DFT results

B$_{11}$Li$_6$O$_{22}$Rb$_5$ (C2, #5) | LAK | formation energy per atom -2.49 eV/atom
KLaTe$_2$ (R3m, #160) | DFT (PBEsol) | volume 38.1 A^3/atom [expt.: KLaTe2 (R-3m): volume = 38.36 Å³/atom (diffraction)]
Cs$_2$F$_3$Rb (I4/mmm, #139) | hybrid DFT (HSE06) | calculated minimum direct energy gap 7.48 eV | calculated band-gap energy (incl. SOC) 7.18 eV
Fe$_2$O$_9$PdSr$_3$ (P$\bar{3}$m1, #164) | r2SCAN+U | Fermi-level density of states 0.30 per eV per atom
Br$_8$KSn$_2$V (P$\bar{1}$, #2) | r2SCAN+U+rVV10 | mean atoms-in-molecules (AIM) basin volume for K 23.3 Å³ | mean atoms-in-molecules (AIM) basin volume for Sn 26.0 Å³ | mean atoms-in-molecules (AIM) basin volume for V 10.3 Å³ | mean atoms-in-molecules (AIM) basin volume for Br 36.6 Å³
F$_4$La$_2$Se (P4$_2$/mnm, #136) | DFT (r2SCAN) | band gap pressure coefficient 45.7 meV/GPa | calculated slope of E$_g$ versus the natural logarithm of volume -4.33 eV | calculated volume deformation potential of the minimum direct band gap -4.33 eV | bulk modulus 94.8 GPa
BRh$_2$Y (Cmcm, #63) | DFT (r2SCAN) | average partial charge on yttrium by Bader partitioning 1.76 e | average partial charge on rhodium by Bader partitioning -0.86 e | average partial charge on boron by Bader partitioning -0.03 e
As$_{10}$Te$_3$ (R$\bar{3}$m, #166) | hybrid DFT (HSE06) | calculated band-gap energy (incl. SOC) 0.00 eV
As$_2$CaCu$_2$Sr (P$\bar{3}$m1, #164) | DFT (r2SCAN) | effective mass of holes in the a–b plane 0.15 m₀ | hole eff. mass (c direction) 0.86 m₀
SrB$_6$ (strontium boride) (Pm$\bar{3}$m, #221) | DFT (r2SCAN) | B$_0$ 153 GPa
F$_6$RuTi (R$\bar{3}$, #148) | r2SCAN+U | band gap pressure coefficient -61.7 meV/GPa | calculated slope of E$_g$ versus the natural logarithm of volume 1.24 eV | calculated volume deformation potential of the minimum direct band gap 0.54 eV | bulk modulus 20.1 GPa
C$_{28}$H$_{24}$N$_8$O$_{10}$Zn (P$\bar{1}$, #2) | r2SCAN+rVV10 | nitrogen 2p occupation number per atom 3.7 | centroid of the occupied N 2p PDOS (E$_{VBM}$ = 0) -5.51 eV | hydrogen 1s occupation number per atom 0.6 | centroid of the occupied H 1s PDOS (E$_{VBM}$ = 0) -7.33 eV
CaMnRhAs2 (I-4m2) | r2SCAN + spin-orbit coupling | As orbital magnetic moment (spin quantization axis along [2 0 $\bar{3}$]) 0.002 Bohr magnetons | orbital moment per As atom for M ∥ [1 0 0.08] 0.002 Bohr magnetons
C$_{10}$H$_5$ClO$_3$ (P$\bar{1}$, #2) | HSE06+D3 (remark: doubtful) | hole effective mass (harmonic mean over directions) 6.910 m₀
non-crystalline SiO$_2$-ZrO$_2$ (molar ratio 61:39) | r2SCAN+rVV10 (remark: a learned potential made the glass) | mass density (ρ) 3.358 g/cm³ | tensile modulus 75.871 GPa | mean cationic coordination number ⟨CN⟩ 4.715 | average bond length d$_{avg}$ 1.856 Å | energy of formation -3.195 eV/atom
HgW$_3$ (Pm$\bar{3}$n, #223), at the lattice parameters of Ta$_3$Hg | rMS-RPBEl | density of states within about 0.2 eV of the Fermi energy 0.401 states/eV per atom
LaSbSn$_2$ (P4/mmm, #123) | HISS | density of states within about 0.4 eV of the Fermi energy 0.474 states/eV per atom
Hf2RuPdSb2 (I-42d), at 600 K | DFT (r2SCAN) | lattice contribution to the thermal conductivity 6.0 W m⁻¹ K⁻¹ | lattice thermal conductivity κ$_{pure}$ of isotopically pure material 6.0 W m⁻¹ K⁻¹ | lattice thermal conductivity at a crystallite size of 100 nm 4.1 W m⁻¹ K⁻¹ | lattice heat diffusivity 3.0 mm²/s | isochoric heat capacity per unit volume 1.97 MJ/(m³ K) | anharmonic phonon line width in % of frequency (heat-capacity-weighted average) 1.1
Al$_{11}$Cu$_5$Li$_{16}$ (F$\bar{4}$3m, #216) | r2SCAN, for the best-conducting or the mean polarisation (remark: above a zero of ε1 at 2.05 eV that is too damped to count) | ħω_p of the lowest plasmon (most conductive polarisation or polarisation average) 13.48 eV
AlCr$_4$LiS$_8$ (F$\bar{4}$3m, #216) | DFT (r2SCAN) | mean atoms-in-molecules (AIM) basin volume for Li 3.5 Å³ | mean atoms-in-molecules (AIM) basin volume for Al 5.6 Å³ | mean atoms-in-molecules (AIM) basin volume for Cr 9.7 Å³ | mean atoms-in-molecules (AIM) basin volume for S 25.4 Å³
CN$_2$NbZr$_2$ (P$\bar{3}$m1, #164) | r2SCAN+SOC | density of states within about 0.2 eV of the Fermi energy 0.303 states/eV per atom
La6RhAu2 (P21/c) | DFT (r2SCAN) | lanthanum 5d density of states at the Fermi energy per eV per lanthanum atom 1.06 | lanthanum 4f density of states at the Fermi energy per eV per lanthanum atom 0.12 | rhodium 4d density of states at the Fermi energy per eV per rhodium atom 0.20 | gold 5d density of states at the Fermi energy per eV per gold atom 0.058
non-crystalline Al$_2$O$_3$-La$_2$O$_3$-B$_2$O$_3$-SiO$_2$ (molar ratio 40.4:21.1:14:24.6) | r2SCAN+rVV10 (remark: a learned potential made the glass) | average Born effective charge of Al 2.74 e | average Born effective charge of B 2.21 e | average Born effective charge of La 3.94 e | average Born effective charge of O -1.92 e | average Born effective charge of Si 3.15 e
NdPO$_4$ (neodymium orthophosphate) (P2$_1$/c, #14), 600 K | DFT (r2SCAN) | lattice thermal conductivity (κ$_l$) along [100] 2.4 W m⁻¹ K⁻¹ | LTC along the b-axis 2.0 W m⁻¹ K⁻¹ | κ$_L$,c 2.2 W m⁻¹ K⁻¹
Co$_2$Pd (Fd$\bar{3}$m, #227) | DFT (r2SCAN) | reflectance (λ = 450 nm) 59 % | reflectance (λ = 550 nm) 59 % | reflectance (λ = 633 nm) 58 % | reflectance (λ = 650 nm) 57 %
rock salt yttrium monobismuthide | HSE06 + spin-orbit coupling | Seebeck coefficient at zero doping and 300 K with 1/τ(E) ∝ DOS(E) -1 μV K⁻¹ | Seebeck coefficient at zero doping and 600 K with 1/τ(E) ∝ DOS(E) -2 μV K⁻¹ | Seebeck coefficient at zero doping and 900 K with 1/τ(E) ∝ DOS(E) -3 μV K⁻¹
C$_5$Fe$_2$SiTi$_5$ (P4/mmm, #123) | DFT (r2SCAN) | B$_0$ 224 GPa
Bi4Te3S3 (R3m) | hybrid DFT (HSE06) | calculated minimum direct energy gap 0.73 eV [expt.: Bi2Te1.5S1.5 (alloy, R-3m): band gap = 0.2 eV (ARPES at 10-80 K)]
C$_2$SbSiZr$_4$ (P$\bar{6}$m2, #187) | DFT (r2SCAN) | reflectance (λ = 450 nm) 47 % | reflectance (λ = 550 nm) 48 % | reflectance (λ = 633 nm) 50 % | reflectance (λ = 650 nm) 51 %
Th2Tl (I4/mcm) | DFT (r2SCAN) | DOS at the Fermi level (SOC included) 0.80 per eV per atom
Ga$_2$Pd$_3$Sr$_2$ (C2/m, #12) | DFT (r2SCAN) | reflectance (λ = 450 nm) 40 % | reflectance (λ = 550 nm) 46 % | reflectance (λ = 633 nm) 56 % | reflectance (λ = 650 nm) 57 %
SrAg2SnS3Se (P1), +1.5% uniaxial strain along [010] | DFT (r2SCAN) | calculated band-gap energy 0.52 eV